Calculations on electrons in monoclinic CdZnTe2 (Cm, monoclinic) with HSE06 + SOC yield a S at carrier concentration 1e+18 cm⁻³ and T = 900 K of -366 μV/K, a S at carrier concentration 1e+19 cm⁻³ and T = 900 K of -184 μV/K and a S at carrier concentration 1e+20 cm⁻³ and T = 900 K of -80 μV/K.
With HSE06 + SOC, we obtain for electrons in hexagonal ZrSe2 (P6_3mc, hexagonal) a S at carrier concentration 1e+18 cm⁻³ and T = 900 K of -377 μV/K, a S at carrier concentration 1e+19 cm⁻³ and T = 900 K of -551 μV/K, a S at carrier concentration 1e+20 cm⁻³ and T = 900 K of -362 μV/K and a S at carrier concentration 1e+21 cm⁻³ and T = 900 K of -166 μV/K.
Calculations on Y3Rh2Ge3 (Cmcm) with DFT-r2SCAN yield a L* of 72, a CIELAB a* of 3, a CIELAB yellow-blue coordinate b* of 0.00 and a chroma (C*_ab) of 3.
Calculations on MoPt9Cu2 (P4/mmm) with DFT-r2SCAN yield a plasma frequency of 4.22 eV, a root-mean-square Fermi velocity of 3.19 ×10⁵ m/s, a bulk resistivity × electron mean free path of 9.81 ×10⁻¹⁶ Ω m², a smallest principal plasma frequency of 3.23 eV, a largest principal plasma frequency of 4.64 eV and a resistivity × MFP along the best axis of 8.33 ×10⁻¹⁶ Ω m².
With r2SCAN+rVV10 with HSE06 band edges, we obtain for a TiSi2(010) [Cmcm]/cubic ZnTe(110) Schottky contact (remark: this method failed a lab check: a barrier's change between two metals on one substrate) a Schottky barrier height for electrons of 1.29 eV and a Schottky barrier height for holes of 0.75 eV.
Calculations on orthorhombic La3TcO7 (Cmcm, orthorhombic) with r2SCAN shifted to the HSE06 gap yield a theoretical absorption threshold measured from the band-gap energy of 0.09 eV, a photon energy at which the direct absorption coefficient reaches 10 μm⁻¹ of 1.91 eV, an α_dir(589 nm) of 0.60 per μm and a maximum theoretical PV efficiency for a 0.5-micrometer-thick absorber (direct absorption only) of 16.7 %.
With DFT-HSE06, we obtain for orthorhombic CdSnSTe (Pmm2, orthorhombic) a frequency of the lowest Γ-point optical mode (negative values denote imaginary frequencies) of -58.27 1/cm.
Calculations on tetragonal Ti5WPt4 (P4/mmm, tetragonal) with DFT (LDA) yield a N(E) within ~0.2 eV of E_F of 1.080 states/eV per atom.
With HISS+SOC, we obtain for chalcopyrite AgAlSe2 (under 1 GPa) a theoretical smallest direct gap of 2.786 eV. When AgAlSe2 (chalcopyrite, I-42d) at ambient pressure is measured, the band gap is 2.55 eV.
With DFT-HSE06, we obtain for the O-vacancy pair (O_P–V_P) in zinc-blende InP (remark: the host may rearrange around O_P–v_P(+2)) a binding energy E_b for (O_P–V_P)^2+ formed from O_P^+ + V_P^+ (isolated defects minus complex) of 0.20 eV.
With DFT-PBEsol, we obtain for rock-salt NaF (Fm-3m, cubic) (remark: without LO-TO splitting) a highest-frequency Γ mode without LO–TO splitting of 243 1/cm. Experiment gives it a highest zone-centre phonon of 250.5 cm⁻¹.
With DFT-r2SCAN, we obtain for monoclinic Ba2Ag(PO4)2 (C2/m, monoclinic) (absolute temperature 600 K) a frequency below which phonons contribute 50% of κ_L in 100 nm grains of 50 1/cm and a frequency below which phonons contribute 90% of κ_L in 100 nm grains of 194 1/cm.